Computed values

calcium niobium nitride (Ca$_2$NbN$_3$) (#36) / DFT (r2SCAN) / vibrational contribution to the entropy at 50 K 6.0 J/(mol K) / vibrational contribution to the entropy at 100 K 25.2 J/(mol K) / vibrational contribution to the entropy at 200 K 72.6 J/(mol K) / vibrational contribution to the entropy at 298 K 113.4 J/(mol K) / vibrational contribution to the entropy at 600 K 203.4 J/(mol K) / vibrational contribution to the entropy at 1000 K 276.0 J/(mol K)
C$_{12}$H$_{16}$N$_6$Zn (#70) / r2SCAN+rVV10 / vibrational contribution to the entropy at 50 K 42 J/(mol K) / vibrational contribution to the entropy at 100 K 116 J/(mol K) / vibrational contribution to the entropy at 200 K 259 J/(mol K) / vibrational contribution to the entropy at 298 K 378 J/(mol K) / vibrational contribution to the entropy at 600 K 682 J/(mol K) / vibrational contribution to the entropy at 1000 K 994 J/(mol K)
yttrium oxide (YO$_2$) (#2) / DFT (r2SCAN) / vibrational contribution to the entropy at 50 K 3.6 J/(mol K) / vibrational contribution to the entropy at 100 K 15.3 J/(mol K) / vibrational contribution to the entropy at 200 K 41.4 J/(mol K) / vibrational contribution to the entropy at 298 K 63.3 J/(mol K) / vibrational contribution to the entropy at 600 K 109.2 J/(mol K) / vibrational contribution to the entropy at 1000 K 145.8 J/(mol K)
gadolinium bismuth oxide (Gd$_3$BiO$_7$) (#63) / DFT (r2SCAN) / vibrational contribution to the entropy at 50 K 23 J/(mol K) / vibrational contribution to the entropy at 100 K 76 J/(mol K) / vibrational contribution to the entropy at 200 K 179 J/(mol K) / vibrational contribution to the entropy at 298 K 262 J/(mol K) / vibrational contribution to the entropy at 600 K 433 J/(mol K) / vibrational contribution to the entropy at 1000 K 569 J/(mol K)
europium copper oxide (EuCuO$_2$) (#166) / DFT (r2SCAN) / vibrational contribution to the entropy at 50 K 13.2 J/(mol K) / vibrational contribution to the entropy at 100 K 37.2 J/(mol K) / vibrational contribution to the entropy at 200 K 78.0 J/(mol K) / vibrational contribution to the entropy at 298 K 109.2 J/(mol K) / vibrational contribution to the entropy at 600 K 172.0 J/(mol K) / vibrational contribution to the entropy at 1000 K 221.2 J/(mol K)
Bi4MnS7 (C2/m) / DFT (r2SCAN) / vibrational contribution to the entropy at 50 K 86 J/(mol K) / vibrational contribution to the entropy at 100 K 197 J/(mol K) / vibrational contribution to the entropy at 200 K 361 J/(mol K) / vibrational contribution to the entropy at 298 K 470 J/(mol K) / vibrational contribution to the entropy at 600 K 674 J/(mol K) / vibrational contribution to the entropy at 1000 K 826 J/(mol K)
CuGaTeSe (I212121) / r2SCAN+rVV10 / vibrational contribution to the entropy at 50 K 22.0 J/(mol K) / vibrational contribution to the entropy at 100 K 58.8 J/(mol K) / vibrational contribution to the entropy at 200 K 115.2 J/(mol K) / vibrational contribution to the entropy at 298 K 152.0 J/(mol K) / vibrational contribution to the entropy at 600 K 220.4 J/(mol K) / vibrational contribution to the entropy at 1000 K 270.8 J/(mol K)
potassium tetrabromoaluminate (KAlBr$_4$) (#52) / r2SCAN+rVV10 / vibrational contribution to the entropy at 50 K 60.0 J/(mol K) / vibrational contribution to the entropy at 100 K 126.0 J/(mol K) / vibrational contribution to the entropy at 200 K 210.6 J/(mol K) / vibrational contribution to the entropy at 298 K 265.2 J/(mol K) / vibrational contribution to the entropy at 600 K 366.6 J/(mol K) / vibrational contribution to the entropy at 1000 K 442.2 J/(mol K)
TlCuHfS3 (Cmcm) / DFT (r2SCAN) / vibrational contribution to the entropy at 50 K 43.2 J/(mol K) / vibrational contribution to the entropy at 100 K 93.6 J/(mol K) / vibrational contribution to the entropy at 200 K 171.6 J/(mol K) / vibrational contribution to the entropy at 298 K 225.0 J/(mol K) / vibrational contribution to the entropy at 600 K 325.8 J/(mol K) / vibrational contribution to the entropy at 1000 K 401.4 J/(mol K)
intermetallic TiRuRhAl (#216) / DFT (r2SCAN) / vibrational contribution to the entropy at 50 K 3.2 J/(mol K) / vibrational contribution to the entropy at 100 K 20.8 J/(mol K) / vibrational contribution to the entropy at 200 K 64.0 J/(mol K) / vibrational contribution to the entropy at 298 K 97.2 J/(mol K) / vibrational contribution to the entropy at 600 K 162.8 J/(mol K) / vibrational contribution to the entropy at 1000 K 212.8 J/(mol K)
C$_6$H$_6$N$_4$S$_2$ (#14) / r2SCAN+rVV10 / vibrational contribution to the entropy at 50 K 25 J/(mol K) / vibrational contribution to the entropy at 100 K 68 J/(mol K) / vibrational contribution to the entropy at 200 K 144 J/(mol K) / vibrational contribution to the entropy at 298 K 212 J/(mol K) / vibrational contribution to the entropy at 600 K 387 J/(mol K) / vibrational contribution to the entropy at 1000 K 558 J/(mol K)
lanthanum iron oxide (La$_3$Fe$_2$O$_{10}$) (#12) / r2SCAN+U / vibrational contribution to the entropy at 50 K 30 J/(mol K) / vibrational contribution to the entropy at 100 K 92 J/(mol K) / vibrational contribution to the entropy at 200 K 220 J/(mol K) / vibrational contribution to the entropy at 298 K 330 J/(mol K) / vibrational contribution to the entropy at 600 K 561 J/(mol K) / vibrational contribution to the entropy at 1000 K 746 J/(mol K)
NbCs$_2$I$_2$Br$_4$ (#139) / r2SCAN+rVV10 / vibrational contribution to the entropy at 50 K 119.7 J/(mol K) / vibrational contribution to the entropy at 100 K 236.7 J/(mol K) / vibrational contribution to the entropy at 200 K 378.9 J/(mol K) / vibrational contribution to the entropy at 298 K 465.3 J/(mol K) / vibrational contribution to the entropy at 600 K 620.1 J/(mol K) / vibrational contribution to the entropy at 1000 K 734.4 J/(mol K)
Ag$_3$SeO$_4$F (#215) / DFT (r2SCAN) / vibrational contribution to the entropy at 50 K 64.8 J/(mol K) / vibrational contribution to the entropy at 100 K 135.9 J/(mol K) / vibrational contribution to the entropy at 200 K 236.7 J/(mol K) / vibrational contribution to the entropy at 298 K 307.8 J/(mol K) / vibrational contribution to the entropy at 600 K 449.1 J/(mol K) / vibrational contribution to the entropy at 1000 K 558.9 J/(mol K)
potassium lutetium pyrophosphate (KLuP$_2$O$_7$) (#14) / DFT (r2SCAN) / vibrational contribution to the entropy at 50 K 26 J/(mol K) / vibrational contribution to the entropy at 100 K 75 J/(mol K) / vibrational contribution to the entropy at 200 K 158 J/(mol K) / vibrational contribution to the entropy at 298 K 226 J/(mol K) / vibrational contribution to the entropy at 600 K 375 J/(mol K) / vibrational contribution to the entropy at 1000 K 503 J/(mol K)
CsSiP$_2$O$_7$F (#4) / DFT (r2SCAN) / vibrational contribution to the entropy at 50 K 25 J/(mol K) / vibrational contribution to the entropy at 100 K 62 J/(mol K) / vibrational contribution to the entropy at 200 K 136 J/(mol K) / vibrational contribution to the entropy at 298 K 202 J/(mol K) / vibrational contribution to the entropy at 600 K 359 J/(mol K) / vibrational contribution to the entropy at 1000 K 497 J/(mol K)
Si$_3$C (#115) / DFT (r2SCAN) / vibrational contribution to the entropy at 50 K 1.6 J/(mol K) / vibrational contribution to the entropy at 100 K 9.6 J/(mol K) / vibrational contribution to the entropy at 200 K 33.6 J/(mol K) / vibrational contribution to the entropy at 298 K 58.0 J/(mol K) / vibrational contribution to the entropy at 600 K 115.6 J/(mol K) / vibrational contribution to the entropy at 1000 K 163.6 J/(mol K)
zinc beryllium selenide (ZnBe$_2$Se$_3$) (#9) / DFT (r2SCAN) / vibrational contribution to the entropy at 50 K 13.8 J/(mol K) / vibrational contribution to the entropy at 100 K 47.4 J/(mol K) / vibrational contribution to the entropy at 200 K 109.8 J/(mol K) / vibrational contribution to the entropy at 298 K 157.2 J/(mol K) / vibrational contribution to the entropy at 600 K 252.6 J/(mol K) / vibrational contribution to the entropy at 1000 K 327.0 J/(mol K)
cubic FeVSb / DFT (r2SCAN) / vibrational contribution to the entropy at 50 K 6.6 J/(mol K) / vibrational contribution to the entropy at 100 K 25.2 J/(mol K) / vibrational contribution to the entropy at 200 K 62.1 J/(mol K) / vibrational contribution to the entropy at 298 K 88.5 J/(mol K) / vibrational contribution to the entropy at 600 K 138.6 J/(mol K) / vibrational contribution to the entropy at 1000 K 176.4 J/(mol K)
BiZn2VO6 (P-1) / DFT (r2SCAN) / vibrational contribution to the entropy at 50 K 22 J/(mol K) / vibrational contribution to the entropy at 100 K 70 J/(mol K) / vibrational contribution to the entropy at 200 K 160 J/(mol K) / vibrational contribution to the entropy at 298 K 231 J/(mol K) / vibrational contribution to the entropy at 600 K 381 J/(mol K) / vibrational contribution to the entropy at 1000 K 503 J/(mol K)
Cs2CO3 (P21/c) / DFT (r2SCAN) / vibrational contribution to the entropy at 50 K 43.8 J/(mol K) / vibrational contribution to the entropy at 100 K 93.6 J/(mol K) / vibrational contribution to the entropy at 200 K 157.2 J/(mol K) / vibrational contribution to the entropy at 298 K 198.6 J/(mol K) / vibrational contribution to the entropy at 600 K 282.6 J/(mol K) / vibrational contribution to the entropy at 1000 K 352.2 J/(mol K); vs experiment: standard entropy = 204.5 J/(mol K) (298.15 K, evaluated compilation)
SiTe2 (P21/c) / r2SCAN+rVV10 / vibrational contribution to the entropy at 50 K 25.8 J/(mol K) / vibrational contribution to the entropy at 100 K 53.7 J/(mol K) / vibrational contribution to the entropy at 200 K 92.7 J/(mol K) / vibrational contribution to the entropy at 298 K 119.1 J/(mol K) / vibrational contribution to the entropy at 600 K 168.9 J/(mol K) / vibrational contribution to the entropy at 1000 K 206.7 J/(mol K)
zinc aluminum chromium selenide (Zn$_2$AlCr$_3$Se$_8$) (#166) / DFT (r2SCAN) / vibrational contribution to the entropy at 50 K 38 J/(mol K) / vibrational contribution to the entropy at 100 K 137 J/(mol K) / vibrational contribution to the entropy at 200 K 316 J/(mol K) / vibrational contribution to the entropy at 298 K 441 J/(mol K) / vibrational contribution to the entropy at 600 K 676 J/(mol K) / vibrational contribution to the entropy at 1000 K 853 J/(mol K)
sodalite-type Al$_6$Cd$_4$O$_{12}$S / DFT (r2SCAN) / vibrational contribution to the entropy at 50 K 39 J/(mol K) / vibrational contribution to the entropy at 100 K 129 J/(mol K) / vibrational contribution to the entropy at 200 K 299 J/(mol K) / vibrational contribution to the entropy at 298 K 444 J/(mol K) / vibrational contribution to the entropy at 600 K 770 J/(mol K) / vibrational contribution to the entropy at 1000 K 1044 J/(mol K)